melilite-type Sr2CoGe2O7
functional: DFT (r2SCAN)
enthalpy of formation: -2.29 eV atom⁻¹

cubic BaOs4P12 in Im-3
functional: DFT (PBE)
mass per unit volume: 7.72 g cm⁻³
ΔE vs. competing phases: 26 meV atom⁻¹
cohesive energy Ec: 5.08 eV atom⁻¹
N(EF): 0.36 per eV per atom

monoclinic Sn2Pb2Ge4SeS7 in Cm
functional: optB86b-vdW
direction-averaged hole mass mh (harmonic mean): 0.685 m_0

CoICl in Cc
functional: r²SCAN+rVV10
net magnetization: 0.00 μ_B/atom

D019 YAl3 in P63/mmc
functional: anisotropic Eliashberg theory in r²SCAN
r2SCAN superconducting critical temperature from the anisotropic Eliashberg equations: 0.0 K

cubic Nb6InSn in Pm-3
functional: rev-vdW-DF2
density of electronic states g(E) within roughly 0.4 eV on either side of the Fermi level: 1.283 states/eV per atom

zircon-type ScPO4 in I41/amd
functional: DFT (r2SCAN)
average volume per atom: 10.5 Å³ per atom
measured: volume 10.50 Å³/atom (diffraction)

FeCl2 in C2/m, double counting: following, kelvin: 600
functional: PBEsol+DMFT at 600 K, paramagnetic
paramagnetic DFT+DMFT gap: 3.9 eV
maximum single-axis long-lived local moment of the paramagnetic phase from DMFT: 3.9 μ_B
largest instantaneous local magnetic moment along one axis from DMFT: 3.89 μ_B

SrCAs2 in R-3m
functional: PET-OMat-S (machine-learned potential)
frequency of the lowest Γ-point optical mode (negative values denote imaginary frequencies): 62.39 cm⁻¹

Na2GaH5 in C2/m
functional: DFT (PBE)
enthalpy of formation: -0.09 eV atom⁻¹

(1 1 0) tetragonal NaPdH surface in P4/mmm
functional: DFT (r2SCAN)
work function: 3.23 eV

monoclinic CaHgOBr2 in P21/c
functional: DFT (r2SCAN)
mass per unit volume: 5.58 g cm⁻³
ΔE vs. competing phases: 34 meV atom⁻¹
cohesive energy Ec: 3.23 eV atom⁻¹

trigonal CsLuO2 in P3121
functional: DFT (r2SCAN)
average volume per atom: 22.8 Å³ per atom

cubic BaCl2 in Fm-3m
functional: DFT (PBEsol)
theoretical band gap: 5.55 eV

Rh2O3(II)-type Fe2O3 in Pbcn
functional: r²SCAN+U+rVV10
average volume per atom: 9.8 Å³ per atom
measured: Fe2O3 (R-3c): volume 10.06 Å³/atom (diffraction)

orthorhombic RbKNb2O6 in Amm2, nitrogen replacing oxygen (site 4 of 4), 16.7% N-doped
functional: DFT (r2SCAN)
total magnetic moment per cell: 1 μ_B
largest atomic spin magnetic moment: 0.545 μ_B